CaBi2O6 (space group P-31m) | r²SCAN | K0: 91 GPa
RbLi(NO3)2 (space group C2/c) | r²SCAN | ΔE_hull: 28 meV per atom | cohesion energy: 3.91 eV/atom | crystallographic density Dx: 2.52 g/cm³
BaPbSi2O6 (space group Cmcm, orthorhombic) | r²SCAN | F_vib(50 K): 77 meV per atom | F_vib(100 K): 74 meV per atom | F_vib(200 K): 62 meV per atom | F_vib(298 K): 43 meV per atom | F_vib(600 K): -51 meV per atom | F_vib(1000 K): -227 meV per atom
C22H26CuF6N6O2Si (space group P-1) | r2SCAN+rVV10 | electric field gradient Vzz at O: -17.3 ×10²¹ V/m² | EFG asymmetry parameter η at the O site: 0.84 | O quadrupolar coupling constant CQ (absolute value): 10.7 MHz | frequency of the uppermost O NQR line: 2.90 MHz
Ga2AsP(001) covered by Nb | r2SCAN with HSE06 band edges (remark: this method failed a lab check: a barrier's change between two contacts on one III–V crystal; this method failed a lab check: a barrier's change between two nitrides or other such compounds on Si or Ge) | n-type barrier height: 1.07 eV | p-type barrier height: 0.74 eV
Ca6AgIn (space group I4/mmm) | r²SCAN | ΔE_hull: 68 meV per atom | cohesion energy: 2.44 eV/atom | crystallographic density Dx: 2.76 g/cm³
hexagonal DyH3, holes | r2SCAN+SOC (remark: The undoped crystal's own electrons and holes change the coefficient by 10 μV/K or more up to 10¹⁹ per cm³ at 300 K, up to 10¹⁹ at 600 K and up to 10²⁰ at 900 K, and the second set's often at heavier doping and lower temperature too. Those values hang on the gap, and on giving electrons and holes the same relaxation time. r2SCAN can close a real gap. In the DFT code and without spin-orbit coupling, HSE06 gives these bands a gap of 0.22 eV) | thermopower at 300 K for a doping level of 1e+18 cm⁻³: 18 μV/K | thermopower at 300 K for a doping level of 1e+19 cm⁻³: 66 μV/K | thermopower at 300 K for a doping level of 1e+20 cm⁻³: 48 μV/K
Pb3MnCl8 (space group C222, orthorhombic) | r2SCAN+U+rVV10 | hole effective mass along the c axis: 0.32 mₑ | effective mass of holes in the a direction: 0.33 mₑ | effective mass of holes in the b direction: 25 mₑ
BaRe2O8 (space group P-3m1, trigonal) | r²SCAN | crystallographic density Dx: 5.17 g/cm³ | ΔE vs. competing phases: 39 meV per atom | cohesion energy: 5.79 eV/atom [observed: BaRe2O8 (phase not stated): density = 5.91 g/cm³]
ZnIn2S2Se2 (space group P1, triclinic), pressure: 8 GPa | optB88-vdW+U | calculated VBM–CBM gap: 1.33 eV
Sr2Ir3Ga9 (space group C2/c) | r²SCAN | E_form: -0.58 eV/atom
Y2Se3 (space group C2/m, monoclinic) | r2SCAN+SOC | intrinsic conductivity normalised by the relaxation time τ at 900 K: 0.00089 ×10¹⁸ per Ω m s
Mg2VN3 (space group Cmc21), V vacancy | r2SCAN with HSE06 band edges (remark: further charges may be stable) | transition level ε(+/3+) measured from the VBM: 0.60 eV | transition level ε(+/3+) measured down from the CBM: 2.46 eV | transition level ε(0/+) measured from the VBM: 2.10 eV | transition level ε(0/+) measured down from the CBM: 0.96 eV
MgSn4Te5 (space group C2/m, monoclinic) | HSE | calculated Eg (direct): 0.66 eV
KBaVO4 (space group Pnma, orthorhombic) | HSE | calculated Eg (direct): 5.65 eV | calculated band gap with SOC: 5.64 eV
Mn3Co20B6 (space group Fm-3m, cubic), T/K = 300 | r²SCAN | phonon frequency at which cumulative κ_lat reaches 50% of the total: 74 cm^-1 | phonon frequency at which cumulative κ_lat reaches 90% of the total: 166 cm^-1
Fe4Rh5 (space group I4/mmm, tetragonal) | r²SCAN | optical absorption per unit volume of a small spherical particle in water between 400 and 700 nm: 9.6 μm²/μm³ | optical absorption per unit volume of a small spherical particle in water between 700 and 1350 nm: 3.1 μm²/μm³
Gd2Sn2O7 (space group Fd-3m) | HSE | calculated VBM–CBM gap: 4.53 eV [observed: band gap = 4.9 eV (experimental value quoted from Pei et al.)]
WOBr4 (space group I4, tetragonal), V_Br, host decomposition products as atomic reservoirs | r2SCAN+rVV10 with HSE06 band edges (remark: further charges may be stable) | charge-state +1 formation energy (EF at the VB maximum): -0.51 eV
BaYCuFeO5 (space group P4mm, tetragonal), T/K = 300 | r2SCAN+U | lattice thermal conductivity (kL): 4.9 W/mK | κL (isotopically pure): 4.9 W/mK | phonon thermal conductivity κph in grains of size 100 nm: 3.6 W/mK | lattice heat diffusivity: 1.8 mm²/s | ρc_v: 2.66 MJ/(m³ K) | mode-heat-capacity-weighted average anharmonic linewidth as a percentage of frequency: 3.0
BaSrIrSi (space group R3m, rhombohedral) | r2SCAN+rVV10 | number of electrons in occupied 5p states per Ba atom: 6.0 | EF-referenced center of mass of the occupied Ba 5p partial DOS: -13.98 eV | number of electrons in occupied 5d states per Ir atom: 8.4 | EF-referenced center of mass of the occupied Ir 5d partial DOS: -2.76 eV | number of electrons in occupied 3p states per Si atom: 3.2 | EF-referenced center of mass of the occupied Si 3p partial DOS: -3.14 eV
Pr2Fe2O3Se2 (space group I4/mmm) | HSE (remark: 4f levels left out) | calculated VBM–CBM gap: 2.92 eV
(In2O3)0.905(ZnO)0.095 glass | r2SCAN+rVV10 (remark: a learned potential made the glass) | minimum thermal conductivity at 300 K (Cahill-Pohl model): 0.85 W/mK | Cahill minimum lattice thermal conductivity κ_min at high temperature: 0.94 W/mK | P-wave velocity VP: 4.76 km s⁻¹ | shear wave speed: 2.40 km s⁻¹
3R-NbSe2 | r2SCAN+rVV10 | mean Nb on-site force constant: 243 N/m | mean Se on-site force constant: 144 N/m
Sc5Co4Pd (space group P4/mmm), -3% biaxial strain in the (001) plane | GGA-PBEsol | D(E) averaged from about 0.2 eV below to about 0.2 eV above EF: 0.385 states/eV per atom | average in-plane stress (σxx + σyy)/2 (tensile > 0): -7.078 GPa
R3c LiNbO3(11-20)/P63/mmc LiO(11-20) interface | r2SCAN+rVV10 | interfacial work of separation: 1.48 J m⁻² | d_min (film–substrate): 1.74 Å | interface dipole barrier: 1.46 eV
Ba2Cu2O5 (space group Pna21, orthorhombic), T/K = 600 | r²SCAN | 3rd-order/2nd-order force ratio in percent for thermal displacements with classical statistics: 25 | four-phonon share of heat-carrying phonon scattering in per cent: 13 | tunnelling contribution as a percentage of thermal conductivity: 31
HgBeZn2S2Se2 (space group P2, monoclinic), under +1.5% shear between [001] and [010] | HSE | lowest optical phonon frequency at Γ (imaginary shown as negative): 49.89 cm^-1
amorphous Hf74Ge26 oxide | r2SCAN+rVV10 (remark: a learned potential made the glass) | minimum thermal conductivity at 300 K (Cahill-Pohl model): 0.91 W/mK | Cahill minimum lattice thermal conductivity κ_min at high temperature: 1.0 W/mK | P-wave velocity VP: 4.65 km s⁻¹ | shear wave speed: 2.52 km s⁻¹
GaAl3N4 (space group Pm, monoclinic), V_Ga | HSE | transition level ε(3-/2-) measured from the VBM: 3.03 eV | transition level ε(3-/2-) measured down from the CBM: 1.90 eV
YTiAs2 (space group R-3m, rhombohedral) | r²SCAN | V/N: 20.7 Å^3/atom
Rb2PuCl5 (space group Pnma) | r2SCAN+rVV10 | ΔE_hull: 0.0 meV per atom | cohesion energy: 3.96 eV/atom | crystallographic density Dx: 4.25 g/cm³ | formation energy per atom including spin-orbit coupling: -2.453 eV/atom